Simulation summary

Compound & Symmetry & Case & experiment & Theory & Remark & Result \\
\hline
CuGaO2 & R-3m & - & standard entropy 83.3 J/(mol K) (298 K) & a learned potential, harmonic, on a structure that the potential relaxed and DFT didn't & - & MLIP ratio of the top to the bottom of the first phonon gap (1 if gapless) 1.08; E_ZP (ML potential) 67.2 meV per atom; vibrational entropy at 298 K from a machine-learning potential 78.8 J/(mol K) \\
Fe6IrPdAl8 & I4/mmm & - & - & PBEsol+DMFT & - & electronic specific-heat coefficient γ 76.38 mJ/(mol K²) \\
BaAuZnGa2 & I-4m2 & - & - & DFT-r2SCAN & - & energy above the convex hull 63 meV per atom; crystal binding energy relative to isolated atoms 3.01 eV per atom; electronic density of states at the Fermi level N(E_F) 0.56 per eV per atom; γ_band 6.60 mJ/(mol K²); volumetric mass density 7.96 g cm⁻³; DFT+SOC formation energy -0.492 eV per atom \\
intermetallic CoNi & R3̄m & (101̄1)-oriented surface, thickness t = 8.5 Å & - & PBEsol+DMFT & - & electronic specific-heat coefficient γ 41.20 mJ/(mol K²) \\
intermetallic TaPt₈Ga₂ & C2/m & - & - & DFT-r2SCAN & - & energy above the convex hull 75 meV per atom; crystal binding energy relative to isolated atoms 5.92 eV per atom; electronic density of states at the Fermi level N(E_F) 0.68 per eV per atom; γ_band 17.7 mJ/(mol K²); volumetric mass density 18.54 g cm⁻³; DFT+SOC formation energy -0.521 eV per atom \\
BaCuTe₂O₇ & Ama2 & - & volume 13.85 Å³/atom (diffraction) & DFT-r2SCAN & - & V(300 K) 14.25 Å³ per atom; mass density at room temperature 6.02 g cm⁻³; bulk modulus K_0 in the static approximation 80 GPa; bulk modulus at 0 K 77 GPa; bulk modulus at room temperature 75 GPa; heat capacity at constant pressure (T = 300 K) 216 J/(mol K) \\
intermetallic BaIr₃Sn₂ & P6/mmm & - & - & DFT-r2SCAN & - & energy above the convex hull 89 meV per atom; crystal binding energy relative to isolated atoms 5.31 eV per atom; electronic density of states at the Fermi level N(E_F) 0.31 per eV per atom; γ_band 4.44 mJ/(mol K²); volumetric mass density 12.52 g cm⁻³; DFT+SOC formation energy -0.300 eV per atom \\
calcium palladium fluoride CaPdF₆ & P3̄1c & - & - & DFT-r2SCAN & - & S_vib(50 K) 20.8 J/(mol K); S_vib(100 K) 60.8 J/(mol K); S_vib(200 K) 136.8 J/(mol K); S_vib(298 K) 197.6 J/(mol K); S_vib(600 K) 321.6 J/(mol K); S_vib(1000 K) 420.0 J/(mol K) \\
intermetallic BaNiSn₃ & I4mm & - & - & PBEsol+DMFT & - & electronic specific-heat coefficient γ 4.720 mJ/(mol K²) \\
W3Mo & Pm-3n & - & - & PBEsol+DMFT & - & electronic specific-heat coefficient γ 3.636 mJ/(mol K²) \\
potassium copper chloride K₄Cu₃Cl₁₀ & I4/mmm & - & - & r2SCAN+U & - & energy above the convex hull 49 meV per atom; electronic density of states at the Fermi level N(E_F) 0.15 per eV per atom; γ_band 6.1 mJ/(mol K²); volumetric mass density 2.88 g cm⁻³ \\
scandium manganese germanide Sc₄MnGe₈ & Pmm2 & - & - & DFT-r2SCAN & - & energy above the convex hull 88 meV per atom; crystal binding energy relative to isolated atoms 4.37 eV per atom; electronic density of states at the Fermi level N(E_F) 0.41 per eV per atom; γ_band 12.7 mJ/(mol K²); volumetric mass density 5.73 g cm⁻³ \\
intermetallic Fe₂RuGa & P4/mmm & - & - & DFT-r2SCAN & - & energy above the convex hull 46 meV per atom; crystal binding energy relative to isolated atoms 4.75 eV per atom; electronic density of states at the Fermi level N(E_F) 0.47 per eV per atom; γ_band 4.40 mJ/(mol K²); volumetric mass density 9.01 g cm⁻³ \\
scandium gallium sulfide Sc₂GaS₄ & C2/m & - & - & a learned potential, quasi-harmonic to first order, at constant pressure, without any electrons' part, on a structure that the potential relaxed and DFT didn't & - & molar heat capacity C_p at room temperature using a machine-learning force field 156.8 J/(mol K) \\
intermetallic MgTiAg₄ & Cmmm & - & - & PBEsol+DMFT & - & electronic specific-heat coefficient γ 8.412 mJ/(mol K²) \\
Ba2Ag & C2/m & - & - & DFT-r2SCAN & - & energy above the convex hull 3 meV per atom; crystal binding energy relative to isolated atoms 2.49 eV per atom; electronic density of states at the Fermi level N(E_F) 0.97 per eV per atom; γ_band 6.87 mJ/(mol K²); volumetric mass density 4.57 g cm⁻³ \\
calcium rhodium arsenide CaRhAs & I4₁md & - & - & DFT-r2SCAN & - & energy above the convex hull 29 meV per atom; crystal binding energy relative to isolated atoms 4.44 eV per atom; electronic density of states at the Fermi level N(E_F) 0.51 per eV per atom; γ_band 3.63 mJ/(mol K²); volumetric mass density 5.78 g cm⁻³ \\
LaGdLu₂Co₄Si₄ & Imm2 & - & - & PBEsol+DMFT & - & electronic specific-heat coefficient γ 20.52 mJ/(mol K²) \\
K3FeTa2O9 & P-3m1 & - & - & r2SCAN+U & - & energy above the convex hull 127 meV per atom; electronic density of states at the Fermi level N(E_F) 0.31 per eV per atom; γ_band 11.1 mJ/(mol K²); volumetric mass density 5.85 g cm⁻³; DFT+SOC formation energy -2.371 eV per atom \\
BiCrO₄F & C2/m & - & - & DFT-r2SCAN & - & C_v(50 K) 41.3 J/(mol K); C_v(100 K) 75.6 J/(mol K); C_v(200 K) 114.8 J/(mol K); C_v(298 K) 135.1 J/(mol K); C_v(600 K) 160.3 J/(mol K); C_v(1000 K) 168.7 J/(mol K) \\
Zr₂Fe₂Ge₂C & C2/m & - & - & DFT-r2SCAN & - & energy above the convex hull 47 meV per atom; crystal binding energy relative to isolated atoms 5.68 eV per atom; electronic density of states at the Fermi level N(E_F) 0.27 per eV per atom; γ_band 4.41 mJ/(mol K²); volumetric mass density 7.27 g cm⁻³ \\
CrCo2 & Immm & - & - & PBEsol+DMFT & - & electronic specific-heat coefficient γ 18.156 mJ/(mol K²) \\
a-Si–B–Zr–O (17.9 at.% Si, 14.7 at.% B, 3.2 at.% Zr and 64.2 at.% O) & - & - & - & r2SCAN+rVV10 & a learned potential made the glass & vibrational entropy at 300 K 1.77 k_B per atom; zero-point energy 111 meV per atom \\
zirconium manganese germanide ZrMnGe & - & slab model of the (001) surface, ≈14-Å-thick layer with the outermost Zr substituted by Ti, indices in the ordered crystal's lattice basis & - & PBEsol+DMFT & - & electronic specific-heat coefficient γ 8.904 mJ/(mol K²) \\